First-principles data

Formula, Space group, Method, Remark, Result, observed
FeNi5, Cmmm, r2SCAN meta-GGA, -, largest atomic moment 3.14 μB; magnetisation 1.20 T; size of the spin polarisation at Fermi level 55 %; lead of parallel spins over the best other order 56 meV per magnetic atom, -
Ba3Fe4Zn2As4P2, No. 107, r2SCAN meta-GGA, -, largest atomic moment 2.90 μB; magnetisation 0.00 T; size of the spin polarisation at Fermi level 0.00 %; lead of parallel spins over the best other order -304 meV per magnetic atom, -
GdCuSn, No. 186, r2SCAN meta-GGA, -, largest atomic moment 7.11 μB; magnetisation 0.00 T; size of the spin polarisation at Fermi level 0.00 %; lead of parallel spins over the best other order -11 meV per magnetic atom, "ordered moment 6 μB (polycrystal, for Gd, 4 K, neutron powder diffraction)"
Ag2ScCl7, No. 15, r2SCAN+rVV10, -, largest atomic moment 0.29 μB; magnetisation 0.00 T; lead of parallel spins over the best other order -20 meV per magnetic atom, -
Y7RhPd40Sn8, I4/mmm, r2SCAN meta-GGA, -, largest atomic moment 1.00 μB; magnetisation 0.00 T; size of the spin polarisation at Fermi level 0.00 %; lead of parallel spins over the best other order -17 meV per magnetic atom, -
Ni2Pd3, No. 15, r2SCAN meta-GGA, -, largest atomic moment 1.07 μB; magnetisation 0.47 T; size of the spin polarisation at Fermi level 74 %; lead of parallel spins over the best other order 34 meV per magnetic atom, -
LiFeInWO6, No. 1, r2SCAN+U, -, largest atomic moment 3.38 μB; magnetisation 0.00 T; lead of parallel spins over the best other order -4 meV per magnetic atom, -
FeCoAl4, No. 123, r2SCAN meta-GGA, -, largest atomic moment 0.96 μB; magnetisation 0.00 T; size of the spin polarisation at Fermi level 0.00 %; lead of parallel spins over the best other order -16 meV per magnetic atom, -
Fe2BiO, No. 141, r2SCAN meta-GGA, -, largest atomic moment 2.88 μB; magnetisation 0.00 T; size of the spin polarisation at Fermi level 0.00 %; lead of parallel spins over the best other order -88 meV per magnetic atom, -
Sr3PbMn4O10, Pmn21, r2SCAN+U, -, largest atomic moment 3.22 μB; magnetisation 0.00 T; lead of parallel spins over the best other order -33 meV per magnetic atom, -
YCoTiI7, No. 2, r2SCAN+U+rVV10, the magnetic order is undecided, largest atomic moment 2.34 μB; magnetisation 0.03 T, -
Li9NiCo5Si5O20, No. 7, r2SCAN+U, -, largest atomic moment 2.52 μB; magnetisation 0.00 T; lead of parallel spins over the best other order -4 meV per magnetic atom, -